orthorhombic Li2O2 (Cmce) by r²SCAN => formation energy -1.47 eV/atom [measured: Li2O2 (P63/mmc): formation enthalpy = -634.3 kJ/mol (298.15 K)]
MgZnF4 (Cmmm), (100) surface, 6.5 Å film by optB88-vdW => calculated band gap 4.68 eV
rhombohedral LuCsS2 (R-3m) by GGA-PBE => electron effective mass 0.46 m_e
rock-salt PbS by r²SCAN+rVV10 => density 7.58 g/cm³, cohesive energy 3.76 eV/atom [measured: density = 7500 kg/m³ (cubic, 299 K), cohesive energy = 135.9 kcal/mol (NaCl type)]
hexagonal Cu2SeS (P-6m2) by vdW-DF3-opt2 => magnetic moment 0.00 μB/atom
orthorhombic LaPbCaF7 (Imm2) by r²SCAN => formation energy -3.80 eV/atom
wurtzite BeO by PBE0 => calculated smallest direct gap 10.27 eV [measured: band gap = 10.59 eV (ground-state structure, not zinc-blende)]
triclinic V5CaO11 (P-1) by r²SCAN => calculated band gap 0.73 eV
rhombohedral InKO2 (R-3m) by r²SCAN+rVV10 => density 5.40 g/cm³, energy above competing phases -136 meV/atom, cohesive energy 4.20 eV/atom
zinc-blende BN, (110)-plane biaxial strain: -1% by GGA-PBEsol => density 3.573 g/cm³, mean distance to the nearest neighbour 1.548 Å, shortest distance from B to its first shell of neighbours 1.548 Å, longest distance from B to its first shell of neighbours 1.559 Å, strain normal to the (110) plane 0.237 % [measured: unstrained BN (cubic, zincblende, F-43m): density = 3.48 g/cm³ (theoretical density)]
UB2O6 (Fmm2) by r²SCAN+rVV10 => magnetic moment 0.00 μB/atom
CaSnSb2 (P4/mmm), wavelength: 633, thickness: 10 by PBEsol, from the optical spectrum => plasma energy of the free electrons 5.06 eV
tetragonal CuNaO (I4/mmm) by r²SCAN+rVV10 (remark: without LO-TO splitting) => highest zone-center phonon 612 cm-1
monoclinic TiNa2O3 (Cc) by r²SCAN => density 2.67 g/cm³, cohesive energy 5.15 eV/atom [measured: TiNa2O3 (phase not stated): density = 3.19 g/cm³]
cinnabar-type HgTe, (0001)-plane biaxial strain: -1% by HSE06@PBE => calculated smallest direct gap 1.230 eV [measured: unstrained HgTe (F-43m): band gap = 0 eV (a semimetal, at an unstated temperature)]
hexagonal TaHgS2 (P-6m2) by HSE => largest atomic moment 0.33 μB, magnetisation 0.08 T